r2SCAN predicts that the (100) facet of europium germanide (Eu2Ge) [Pnma, no. 62] (outermost layer Eu, subsurface Eu) has a surface energy σ of 0.80 J/m². r2SCAN gives lanthanum iridium germanide (LaIr2Ge) [I41/amd, no. 141] a N(E_F) of 0.30 per eV per atom. r2SCAN predicts that the Ni-Ru-Pt-Al compound NiRu2PtAl4 [R-3m, no. 166] has an electric field gradient (EFG) V_zz at nickel nuclei of -0.07 ×10²¹ V/m², a η of the EFG at Ni of 0.00, an absolute value of eQV_zz/h at the nickel nucleus of 0.258 MHz, a highest nuclear quadrupole resonance frequency of nickel of 0.129 MHz, an electric field gradient (EFG) V_zz at ruthenium nuclei of 0.12 ×10²¹ V/m² and a η of the EFG at Ru of 0.00. r2SCAN gives SrPdCuZn [R3m] an absolute value of eQV_zz/h at the palladium nucleus of 129 MHz, a highest nuclear quadrupole resonance frequency of palladium of 38.7 MHz, an electric field gradient (EFG) V_zz at copper nuclei of 5.56 ×10²¹ V/m², a η of the EFG at Cu of 0.00, an absolute value of eQV_zz/h at the copper nucleus of 29.6 MHz and a highest nuclear quadrupole resonance frequency of copper of 14.8 MHz. Experimentally, NbN (hexagonal epsilon-NbN, P63/mmc) has a shear modulus of 200.5 GPa (ceramic, 300 K, ultrasonic interferometry). Experimentally, NbN (hexagonal) has a Young's modulus of 480 GPa. r2SCAN predicts that NbN [I41md] has an isotropic shear modulus μ (Hill approximation) of 245.2 GPa, a VRH Young's modulus of 590.2 GPa, a c11 of 726.6 GPa, a c12 of 151.6 GPa and a c13 of 146.5 GPa. LDA predicts that Ru5Au [P4/mmm] has a mean density of states in a window of roughly ±0.2 eV centred on E_F of 1.062 states/eV per atom. r²SCAN+rVV10 with HSE06 band edges gives an Al antisite on the Cu site (AlCu) in copper cadmium aluminum telluride (CuCdAlTe3) [Cm, no. 8] a (2+/0) CTL above the VBM of 1.10 eV and a (2+/0) CTL below the CBM of 0.41 eV. r2SCAN predicts that the Ba-Ag compound BaAg12 [I4/mmm, no. 139] has an unscreened Drude ħω_p of 4.95 eV, a lowest principal unscreened plasma frequency of 4.57 eV, an energy of the lowest plasmon mode of 7.18 eV, a −ε′/ε″ (633 nm) of 2.2, a fraction of incident sunlight absorbed by an opaque specimen of 20 % and a luminous transmittance of a 10 nm thick film of 43 %. HSE06 predicts that CoIn2 [Fddd] (at 10 GPa) has a mean density of states in a window of roughly ±0.4 eV centred on E_F of 0.419 states/eV per atom. r²SCAN+rVV10 predicts that C24H16N2 [P-1, no. 2] has an average electron effective mass of 1.60 m_0. a hybrid's calculation of manganese's light (HSE06 ΔSCF on r²SCAN+U's structure, scaled to measurement) gives ThMg2Ca2Ge3O12 [Ibca, no. 73] a Mn²⁺ emission energy of 1.61 eV. r²SCAN+U predicts that a random alloy of Y0.125Ca0.875TiO3 [Pnma] has a mean abs. μ_spin in Ti spheres of 0.10 Bohr magnetons. r²SCAN+rVV10 gives lanthanum iridium selenide (La4Ir2Se) [R-3m, no. 166] a theoretical E_g of 0.00 eV. r²SCAN and r²SCAN+rVV10 predicts that cadmium zinc selenide (Cd2ZnSe3) [Imm2, no. 44] has a highest linear electro-optical (Pockels) coefficient of 4.01 pm/V, a max. electro-optic FOM (n³r) of 67.0 pm/V and a largest electro-optic n³r normalised to the permittivity along the field of 6.85 pm/V. r²SCANh predicts that SrLaNi2O6 [Fm-3m] has a theoretical E_g of 0.00 eV. PBEsol gives ordered Ba0.5Sr0.5TiO3 [P4mm, no. 99] (biaxially strained by +1.6% in the (001) plane, cell otherwise fixed) (remark: without LO-TO splitting) a highest-frequency Γ mode without LO–TO splitting of 748 cm^-1.